Calculated properties

| Compound | Symmetry | Case | Functional | Remark | Result | observed |
|---|---|---|---|---|---|---|
| trigonal InGeS3 | P-31m, #162 | - | r²SCAN+rVV10 | - | averaged In self-IFC 110 N/m; averaged Ge self-IFC 272 N/m; averaged S self-IFC 130 N/m | - |
| RbMg4PAs2 | P4/mmm | - | r2SCAN | - | θD^el 277.1 K | - |
| Cs3Cu8Se6 | C2/m | - | r2SCAN | - | stiffness matrix element C46 0.2 GPa | - |
| hexagonal HfMn2 | P63/mmc, #194 | - | r2SCAN | - | Hf 5d partial density of states at the Fermi level per eV per Hf atom 0.47; Mn 3d partial density of states at the Fermi level per eV per Mn atom 0.34 | - |
| tetragonal ScCu8Zn4 | I4/mmm, #139 | - | r2SCAN | - | average partial charge on scandium by Bader partitioning 1.66 e; average partial charge on copper by Bader partitioning -0.21 e; average partial charge on zinc by Bader partitioning 0.00 e | - |
| hexagonal CuSe | - | - | r2SCAN | - | closest Cu–Se contact distance 2.30 Å | - |
| silver aluminum telluride (101) (I-42d) covered by germanium telluride (11-20) (R3m) | - | - | r²SCAN+rVV10 | - | ideal work of separation 0.582 J m-2; shortest interatomic distance across the interface 2.67 Å; interface dipole -0.210 eV | - |
| orthorhombic InGa3PSb2As | Pmm2, #25 | uniaxial strain ∥ [001]: -3% | LDA | - | ΔE vs. the undeformed cell 4.417 meV per atom; σ_uniaxial (tensile > 0) -1.714 GPa | - |
| triclinic Ni8PdP2 | P-1, #2 | - | r2SCAN | - | Ni 3d partial density of states at the Fermi level per eV per Ni atom 0.89; Pd 4d partial density of states at the Fermi level per eV per Pd atom 0.86; P 3p partial density of states at the Fermi level per eV per P atom 0.28 | - |
| monoclinic Ca4DyO(BO3)3 | Cm, #8 | 300 K | r2SCAN | - | ρc_v 2.31 MJ/(m³ K) | - |
| tetragonal MnGaAlSe4 | I-4, #82 | - | r²SCAN+rVV10 | - | electric field gradient Vzz at Mn 1.43 ×10²¹ V/m²; quadrupole asymmetry parameter for manganese 0.00; modulus of the manganese nuclear quadrupole coupling e²Qq/h 11.4 MHz; highest Mn NQR frequency 3.42 MHz; electric field gradient Vzz at Ga 0.63 ×10²¹ V/m²; quadrupole asymmetry parameter for gallium 0.01 | - |
| GaAl2Te3 | C2/m | - | r²SCAN+rVV10 shifted to the HSE06 gap | - | computed optical absorption onset relative to Eg 0.37 eV; absorption threshold for vertical transitions at α = 10 μm⁻¹ 3.08 eV; direct absorption coefficient at 589 nm 0.36 per μm; ideal PCE at 0.5 μm absorber thickness (direct transitions only) 15.1 % | - |
| trigonal ScCrTeO6 | P-31c, #163 | - | r²SCAN+U shifted to the HSE06 gap | - | no(589 nm) 2.08; refractive index n in the crystallographic c direction at λ = 589 nm 1.98 | - |
| tetragonal PdAuIn | I4mm, #107 | uniaxial strain ∥ [001]: -0.75% | PET-OMAD-S (machine-learned potential) | - | average volume per atom 17.2 Å³ per atom | - |
| orthorhombic Sc11Ga4Al9 | Cmmm, #65 | - | r2SCAN | - | Fermi-level density of states 0.36 per eV per atom | - |
| monoclinic RhSeF | C2/m, #12 | 300 K | r²SCAN+rVV10 | - | wavenumber below which modes carry 50% of the heat in a polycrystal with 100 nm grains 84 cm-1; wavenumber below which modes carry 90% of the heat in a polycrystal with 100 nm grains 165 cm-1 | - |
| La3Rh2 | R-3 | - | r2SCAN | - | stiffness matrix element C11 70.1 GPa; stiffness matrix element C12 50.3 GPa; stiffness matrix element C13 50.0 GPa; stiffness matrix element C33 74.7 GPa; stiffness matrix element C44 14.0 GPa; stiffness matrix element C14 0.4 GPa | - |
| Ti8Co3Al4 | P-4m2 | - | r2SCAN | - | computed electronic band gap 0.00 eV | - |
| delafossite CoPdO2 | - | - | PET-MAD, Reuss's bound at 300 K, on a structure that the potential relaxed and DFT didn't | - | bulk modulus K 214 GPa | bulk modulus = 224 GPa (3-layer polytype, powder, high-pressure XRD to 10 GPa) |
| (110)-oriented cubic YRhPdZn surface | F-43m, #216 | 6.8 Å thick | r²SCAN+D3(BJ)-ATM | - | γ_surf 1.40 J m-2 | - |
| monoclinic GdP5 | P21/m, #11 | - | r2SCAN | - | E above hull 0.0 meV per atom; crystal binding energy relative to isolated atoms 4.13 eV/atom; crystal density 4.17 g cm⁻³ | - |
| tetragonal SmRuGe | P4/nmm, #129 | - | r2SCAN | - | Sm 5d partial density of states at the Fermi level per eV per Sm atom 0.91; Ru 4d partial density of states at the Fermi level per eV per Ru atom 0.67; Ge 4s partial density of states at the Fermi level per eV per Ge atom 0.011; Ge 4p partial density of states at the Fermi level per eV per Ge atom 0.33 | - |
| orthorhombic TiV2Mo | Immm, #71 | - | HSE06 | - | computed electronic band gap 0.00 eV | - |
| BaAgZnIn2 | Imm2 | - | r2SCAN | - | G 19.2 GPa; Young's modulus E 50.6 GPa; Poisson coefficient 0.32; crystal density 6.82 g cm⁻³; hydrostatic bulk modulus 46.3 GPa; Ranganathan–Ostoja-Starzewski anisotropy index 0.97 | - |
| rhombohedral RbBiIn2I6 | R3, #146 | - | WC | doubtful: it includes the strain energy of another functional's geometry | enthalpy of formation -0.79 eV/atom | - |
| hexagonal Ca5As3H | P63/mcm, #193 | - | HSE06 | - | computed electronic band gap 1.09 eV | - |
| orthorhombic CaGaO(BO3) | Ccc2, #37 | p-type transport | HSE06+SOC | The holes are so heavy that they may hop rather than move in bands, which the calculation assumes | thermopower at 600 K for a doping level of 1e+18 cm⁻³ 871 uV/K; thermopower at 600 K for a doping level of 1e+19 cm⁻³ 672 uV/K; thermopower at 600 K for a doping level of 1e+20 cm⁻³ 474 uV/K; thermopower at 600 K for a doping level of 1e+21 cm⁻³ 274 uV/K | - |
| film of HfRh on SiGe (110) | - | - | r2SCAN | - | specific interfacial energy 0.19 J m-2 | - |
| (100)-oriented tetragonal FePt4Pd4 surface | I4/mmm, #139 | 8.2 Å thick | vdW-DF-cx | - | workfunction 4.87 eV | - |
| trigonal SrFe5OsO11 | P-3m1, #164 | - | r²SCAN+U | - | bulk modulus K 162 GPa | - |
| hexagonal W3MoS8 | P-6m2, #187 | electron transport | r²SCAN+SOC | The undoped crystal's own electrons and holes change the coefficient by 10 μV/K or more up to 10¹⁸ per cm³ at 900 K, and the second set's often at heavier doping and lower temperature too. Those values hang on the gap, and on giving electrons and holes the same relaxation time. r2SCAN usually makes a gap too narrow | thermopower at 600 K for a doping level of 1e+18 cm⁻³ -629 uV/K; thermopower at 600 K for a doping level of 1e+19 cm⁻³ -432 uV/K; thermopower at 600 K for a doping level of 1e+20 cm⁻³ -248 uV/K; thermopower at 600 K for a doping level of 1e+21 cm⁻³ -107 uV/K | - |
| zinc-blende MgSe | F-43m | - | HSE06+D3 | - | computed minimum direct band gap 3.82 eV; crystal density 3.40 g cm⁻³; energy above the lowest-energy combination of other phases 92 meV per atom | band gap = 4.0 eV (zincblende); MgSe (rock salt, Fm-3m): density = 4.2 g/cm³ |